Computed values

r2SCAN run on EuMg2H6 in #123 finished: cell volume per atom = 12.3 Å^3/atom
r2SCAN run on YRu2BC in Cmcm finished: cell volume per atom = 13.3 Å^3/atom
PET-OMat-S (machine-learned potential) run on AgInTe2 in I-42d finished: cell volume per atom = 35.1 Å^3/atom; vs experiment: volume 33.02 Å³/atom (diffraction)
r2SCAN run on Ge7Si in P-4m2, -1% uniaxial strain along [100] finished: cell volume per atom = 22.3 Å^3/atom
vdW-DF3-opt2 run on Ge2As2Te5 in #164 finished: cell volume per atom = 27.9 Å^3/atom
r2SCAN run on Ni5Sb2 in C2/m finished: cell volume per atom = 13.3 Å^3/atom; vs experiment: Ni5Sb2 (C2): volume 13.62 Å³/atom (diffraction)
SevenNet-l3i5 (machine-learned potential) run on Rh2AgZn3 in #65 finished: cell volume per atom = 14.5 Å^3/atom
r2SCAN+rVV10 run on Cs2MnAuSe4 in Amm2 finished: cell volume per atom = 40.9 Å^3/atom
EAM (force field) run on cubic ZrPt3 finished: cell volume per atom = 17.5 Å^3/atom; vs experiment: volume 15.88 Å³/atom (diffraction)
r2SCAN run on La2Ir2Al in #64 finished: cell volume per atom = 22.3 Å^3/atom
r2SCAN run on Dy3NiGaS7 in #173 finished: cell volume per atom = 20.2 Å^3/atom
r2SCAN+U run on orthorhombic YFeO3 in #62 finished: cell volume per atom = 11.3 Å^3/atom; vs experiment: volume 11.19 Å³/atom (diffraction)
PBEsol run on Y5Ti3N8 in #166 finished: cell volume per atom = 12.2 Å^3/atom
MACE-MPA-0 (machine-learned potential) run on Pb2Ag2Bi2Se3S3 in #6 finished: cell volume per atom = 27.5 Å^3/atom
r2SCAN run on La2CuFeO6 in P21/c finished: cell volume per atom = 11.8 Å^3/atom
PBEsol run on K3ScBr6 in #12 finished: cell volume per atom = 34.4 Å^3/atom
PET-OMat-S+D3(BJ) (machine-learned potential) run on Pb2Hg3Te5 in #119 finished: cell volume per atom = 39.9 Å^3/atom
r2SCAN run on Al3.5In0.5C3 in #166, random solid solution finished: cell volume per atom = 12.1 Å^3/atom
r2SCAN run on B8 MgTe, -1% strain applied along the [1-100] axis finished: cell volume per atom = 26.1 Å^3/atom; vs experiment: unstrained MgTe (P63mc): volume 33.00 Å³/atom (diffraction)
r2SCAN run on Sr3Pt7Au2 in #166 finished: cell volume per atom = 19.8 Å^3/atom
PET-OMat-S (machine-learned potential) run on BaWO3 in Pm-3m finished: cell volume per atom = 14.6 Å^3/atom
GFN1-xTB (tight binding) run on In5As2P2Sb in #1, P1-ordered, unlike-pair fraction 56% finished: cell volume per atom = 28.4 Å^3/atom
PET-OMAD-S (machine-learned potential) run on TiWAu in #164 finished: cell volume per atom = 15.9 Å^3/atom
r2SCAN+rVV10 run on CaCd2Zn2Te5 in #160, +0.75% strain applied along the [0001] axis finished: cell volume per atom = 33.5 Å^3/atom